Cr2FeIr9 in P-3m1 | BLYP | magnetic moment per atom: 0.41 μB per atom
LaCu10Ag in Pmmm | r²SCAN | La 5d orbital occupancy per atom: 2.5 | mean energy of the filled lanthanum 5d states measured from the Fermi level: -3.02 eV | La 4f orbital occupancy per atom: 0.2 | mean energy of the filled lanthanum 4f states measured from the Fermi level: -2.42 eV | Cu 3d orbital occupancy per atom: 9.8 | mean energy of the filled copper 3d states measured from the Fermi level: -3.12 eV
PbSn3O8 in P2/m | r²SCAN | B_0: 188 GPa
Bi2Mo2O9 in P21/c | rev-vdW-DF2 | average volume per atom: 14.9 Å³/atom [experimental value: volume 14.81 Å³/atom (diffraction)]